{"compound": "MgAu2O4", "space_group": "P-42c, tetragonal", "method": "r²SCAN", "formation enthalpy [eV/atom]": -0.82}
{"compound": "ordered Ge2I0.5Cl0.5", "space_group": "P3m1, trigonal", "method": "r²SCAN+D4", "formation enthalpy [eV/atom]": -0.27}
{"compound": "KLiTe", "space_group": "P4/nmm, tetragonal", "method": "PET-OMAD-S (machine-learned potential)", "formation enthalpy [eV/atom]": -1.08}
{"compound": "half-Heusler ZrNiGe", "space_group": "F-43m, cubic", "method": "PET-OMat-S (machine-learned potential)", "formation enthalpy [eV/atom]": -0.77}
{"compound": "YCo5", "space_group": "P6/mmm", "method": "r²SCAN", "formation enthalpy [eV/atom]": -0.07}
{"compound": "PtAu7In2", "space_group": "Amm2", "system": "no spin", "method": "r²SCAN", "formation enthalpy [eV/atom]": -0.14}
{"compound": "Pt2PdSi", "space_group": "Cmcm, orthorhombic", "method": "r²SCAN", "formation enthalpy [eV/atom]": -0.58}
{"compound": "La2Pd2Pb", "space_group": "P4/mbm, tetragonal", "method": "GGA-PBE", "formation enthalpy [eV/atom]": -0.83}
{"compound": "D024 TiNi3", "method": "GGA-PBEsol", "formation enthalpy [eV/atom]": -0.51, "experiment": "formation enthalpy -168.8 kJ/mol (298 K, direct synthesis calorimetry)"}
{"compound": "CsInGeTe4", "space_group": "P2, monoclinic", "method": "r²SCAN+rVV10", "formation enthalpy [eV/atom]": -0.46}
{"compound": "Zr5Rh3", "space_group": "P6_3/mcm, hexagonal", "method": "r²SCAN", "formation enthalpy [eV/atom]": -0.64}
{"compound": "K2CuSb", "space_group": "Cmcm, orthorhombic", "method": "GGA-PBE", "formation enthalpy [eV/atom]": -0.32}
{"compound": "TlBiF6", "space_group": "R-3m, rhombohedral", "method": "r²SCAN", "formation enthalpy [eV/atom]": -2.08}
{"compound": "U2Ru3Pt3", "space_group": "Pmmm, orthorhombic", "method": "r²SCAN", "formation enthalpy [eV/atom]": -0.61}
{"compound": "KCu2AsS4", "space_group": "I-42m", "method": "r²SCAN", "formation enthalpy [eV/atom]": -0.46}
{"compound": "CsCl-type RhMg", "space_group": "Pm-3m, cubic", "method": "GGA-PBEsol", "formation enthalpy [eV/atom]": -0.38}
{"compound": "BiO2", "space_group": "C2/c, monoclinic", "method": "r²SCAN", "formation enthalpy [eV/atom]": -1.07}
{"compound": "Na3Ca2Ti3O8", "space_group": "R-3m, rhombohedral", "method": "r²SCAN", "formation enthalpy [eV/atom]": -2.79}
{"compound": "CaMg2TeO6", "space_group": "P-1, triclinic", "method": "r²SCAN", "formation enthalpy [eV/atom]": -2.40}
{"compound": "CsCuS", "space_group": "Cmcm, orthorhombic", "method": "r²SCAN+rVV10", "formation enthalpy [eV/atom]": -0.84}
{"compound": "BeAl2C2", "space_group": "P6_3/mmc, hexagonal", "method": "r²SCAN", "formation enthalpy [eV/atom]": -0.11}
{"compound": "Ti5W2B10C2", "space_group": "R-3m, rhombohedral", "method": "r²SCAN", "formation enthalpy [eV/atom]": -0.85}
{"compound": "NiFeOF3", "space_group": "Pmn21", "method": "r²SCAN+U", "formation enthalpy [eV/atom]": -2.18}
{"compound": "CsWCl6", "space_group": "C2/c, monoclinic", "method": "r²SCAN+U+rVV10", "formation enthalpy [eV/atom]": -1.38}